| Compound | Space group | System | Method | Remark | Result | observed |
|---|---|---|---|---|---|---|
| hexagonal Y₂O₂S | P3̄m1, no. 164 | N-for-S substitution (N_S), at the allowed chemical potentials that minimize its formation energy | r²SCAN with HSE06 band edges | - | formation energy with the Fermi level at midgap 1.96 eV | - |
| chalcopyrite MgSiP₂ | I4̄2d, no. 122 | - | r²SCAN+rVV10 | - | bulk modulus B0 80 GPa | - |
| LaTiSbO₆ | P312, no. 149 | - | r²SCAN | - | me* 1.20 mₑ | - |
| KNdS₂ | R3̄m, no. 166 | - | r²SCAN+rVV10 | 4f levels left out | energy above hull (E_hull) 0.0 meV per atom; ρ 3.74 g/cm3 | - |
| Sr2IrO4 | I41/acd | - | r²SCAN | - | nearest-neighbour Ir–O distance 1.98 Å; nearest-neighbour Sr–O distance 2.46 Å | - |
| a-Ti₆₀Si₄₀ | - | - | r²SCAN | a learned potential made the glass; this method failed its lab check | total thermal conductivity k (100 K) 1.67 W/(m K); total thermal conductivity k (150 K) 2.39 W/(m K); total thermal conductivity k (200 K) 3.04 W/(m K); total thermal conductivity k (250 K) 3.66 W/(m K); total thermal conductivity k (400 K) 5.47 W/(m K); total thermal conductivity k (500 K) 6.67 W/(m K) | - |
| CuAu₂AsTe₄ | I4̄2m, no. 121 | - | HSE | - | lowest zone-center optical phonon frequency (negative if imaginary) 31.16 cm^-1 | - |
| Pm-3m CuAu3(110) on Im-3m W(110) | - | - | r²SCAN+rVV10 | - | work of interfacial separation 3.96 J/m2; shortest nearest-neighbour distance across the interface 2.61 Å; contact potential Vc -0.262 eV | - |
| Sr₂Pt₂Sn | Immm, no. 71 | - | r²SCAN | - | reflectivity (450 nm) 46 %; reflectivity (550 nm) 46 %; reflectivity (633 nm) 51 %; reflectivity (650 nm) 53 % | - |
| RbTlBeCl₄ | P2₁/m, no. 11 | - | r²SCAN+rVV10 | - | nearest-neighbour Be–Cl distance 2.02 Å; nearest-neighbour Rb–Cl distance 3.18 Å; nearest-neighbour Tl–Cl distance 3.19 Å | - |
| LiPN₂ | I4̄2d, no. 122 | conduction electrons | r²SCAN with spin–orbit coupling | - | max. power factor/τ (T = 300 K) 2.8 ×10¹⁰ W/(m K² s); max. power factor/τ (T = 600 K) 8.0 ×10¹⁰ W/(m K² s); max. power factor/τ (T = 900 K) 14 ×10¹⁰ W/(m K² s) | - |
| Mg₂Rh | C2/c, no. 15 | - | LDA | - | electronic density of states near the Fermi level (within about 0.2 eV) 0.446 states/eV per atom | - |
| Cu₂HgSiTe₃Se | Cm, no. 8 | - | HSE | - | cell volume per atom 26.8 Å³/atom | - |
| HIO₃ | P2₁2₁2₁, no. 19 | holes | HSE06 with spin–orbit coupling | - | S (900 K, doping 1e+18 cm⁻³) 781 μV/K; S (900 K, doping 1e+19 cm⁻³) 583 μV/K; S (900 K, doping 1e+20 cm⁻³) 385 μV/K; S (900 K, doping 1e+21 cm⁻³) 194 μV/K | - |
| Tl₂SnCl₆ | Fm3̄m, no. 225 | - | r²SCAN+rVV10 | - | rigidity modulus 11.6 GPa; Young's modulus (Y) 29.7 GPa; Poisson's ratio ν 0.28; ρ 5.11 g/cm3; inverse volume compressibility 22.9 GPa; universal anisotropic index 0.61 | - |
| TiV₃Mn₆Fe₈Si₆ | P3̄m1, no. 164 | - | r²SCAN | - | rigidity modulus 150 GPa; Young's modulus (Y) 367 GPa | - |
| BaF₂ (110) on a rhombohedral GeTe (112̄0) substrate | - | - | r²SCAN+rVV10 | - | work of interfacial separation 0.275 J/m2; shortest nearest-neighbour distance across the interface 2.89 Å; interfacial dipole energy -0.874 eV | - |
| CaAlSn | Pnma, no. 62 | - | r²SCAN | - | magnitude of the Al quadrupole coupling constant 3.17 MHz; highest nuclear quadrupole resonance frequency of aluminum 0.936 MHz; main component Vzz of the EFG tensor at Sn 10.1 ×10²¹ V/m²; Sn-site field-gradient asymmetry parameter 0.55 | - |
| 12R-PbI₂ | R3̄m, no. 166 | - | r²SCAN+rVV10 shifted to the HSE06 gap | - | refractive index n (λ → ∞) 2.46; electronic part of the relative permittivity (εel) 6.04; n(589 nm) 2.65; long-wavelength refractive-index anisotropy 0.040; birefringence at 589 nm 0.057; νd 9.8 | PbI2 (P-3m1): refractive index 2.7, electronic permittivity 6.1 (in the basal plane, infrared reflectivity) |
| Sr₁₆Fe₁₆O₄₇ | I4/mmm, no. 139 | - | r²SCAN+U | - | max. atomic moment 3.62 μB; net magnetization 0.84 T; unsigned degree of spin polarisation at EF 100 %; magnetic energy difference ΔE = E_other − EFM (lowest-energy other order) 11 meV per magnetic atom | - |
| RuN₃F₂ | C2/m, no. 12 | - | r²SCAN+rVV10 | - | cell volume per atom 14.4 Å³/atom | - |
| BaPd₂As₂ | P4/mmm, no. 123 | - | r²SCAN with spin–orbit coupling | The undoped crystal's own electrons and holes change the coefficient by 10 μV/K or more up to 10²¹ per cm³ at 300 K, up to 10²¹ at 600 K and up to 10²¹ at 900 K, and the second set's often at heavier doping and lower temperature too. Those values, of which some even have their sign reversed, hang on the overlap, and on giving electrons and holes the same relaxation time. r2SCAN can close a real gap | undoped conductivity σ divided by scattering time τ at 300 K 360 ×10¹⁸ per Ω m s; undoped conductivity σ divided by scattering time τ at 600 K 360 ×10¹⁸ per Ω m s; undoped conductivity σ divided by scattering time τ at 900 K 360 ×10¹⁸ per Ω m s | - |
| Cs₂PbZnO₄ | Pc, no. 7 | - | r²SCAN | - | ΔHf -1.37 eV per atom | - |
| K2Pd3Te4 | Fmmm | - | r²SCAN+rVV10 shifted to the HSE06 gap | - | theoretical blueshift of the absorption onset from the bandgap 0.38 eV; energy at which direct absorption first reaches 10 per micrometre 1.55 eV; α_dir(589 nm) 34 per μm; ideal PCE at 0.5 μm absorber thickness (direct transitions only) 14.7 % | - |
| CaCm₂H₈ | Immm, no. 71 | - | r²SCAN | - | main component Vzz of the EFG tensor at Ca 1.14 ×10²¹ V/m²; Ca-site field-gradient asymmetry parameter 0.39; magnitude of the Ca quadrupole coupling constant 1.12 MHz; highest nuclear quadrupole resonance frequency of calcium 0.237 MHz | - |
| Sr8Cu3In4N5 | Immm | - | r²SCAN | - | ρ 5.26 g/cm3; energy relative to competing phases -8 meV per atom; cohesive energy 3.61 eV per atom; density of states at the Fermi level 0.15 per eV per atom | density 5.26 g/cm³ (orthorhombic, single crystal, calculated from X-ray cell) |
| P | Pmna, no. 53 | - | r²SCAN+rVV10 | - | cell volume per atom 20.9 Å³/atom | P (Cmce): volume 19.03 Å³/atom (293 K, diffraction) |
| LaBiCu₂O₂Se₂ | P4mm, no. 99 | - | r²SCAN | - | elastic stiffness C11 160 GPa; elastic stiffness C12 51.9 GPa; elastic stiffness C13 56.7 GPa; elastic stiffness C33 99.9 GPa; elastic stiffness C44 16.7 GPa; elastic stiffness C66 39.8 GPa | - |
| Y₂HfTaZn₁₂ | P6̄m2, no. 187 | - | GGA-PBEsol | - | ΔHf -0.19 eV per atom | - |
| C₂H₁₂Ga₂N₂ | P2₁/c, no. 14 | - | PET-OMat-S+D3(BJ) (machine-learned potential) | - | lowest zone-center optical phonon frequency (negative if imaginary) -51.32 cm^-1 | - |
| Mn2ScInO6 | R3 | - | r²SCAN+U | - | onset of opposite-spin states below the top of the valence band 2.04 eV; conduction band edge splitting ΔEc between spin channels 1.39 eV | - |
| RuCu₃Al₈ | C222, no. 21 | under biaxial strain of +3.6% in the (010) plane, other dimensions fixed | MACE-MPA-0 (machine-learned potential) | - | energy relative to the unstrained structure 27.57 meV per atom; average in-plane normal stress (+ tensile, − compressive) 7.184 GPa | - |